| formula | space group | case | observed | theory | calculated minimum direct band gap [eV] |
|---|---|---|---|---|---|
| magnesium hafnium nitride (MgHfN2) | I4_1/amd | +2.4% uniaxial deformation along [100] | - | DFT-r2SCAN | 1.182 |
| magnesium tin sulfide (Mg2SnS4) | P-3m1 | - | Mg2SnS4 (orthorhombic, Pnma): band gap 2.05 eV (approximate) | DD-RSH-CAM | 3.278 |
| chalcopyrite ZnGeN2 | - | (001) in-plane biaxial strain of +1%, no out-of-plane cell relaxation | unstrained ZnGeN2 (Pna21): band gap 3.2 eV (powder, diffuse reflectance at room temperature) | DFT-HSE06 | 2.861 |
| LiCdPTe4 | I-4 | - | - | WC | 1.012 |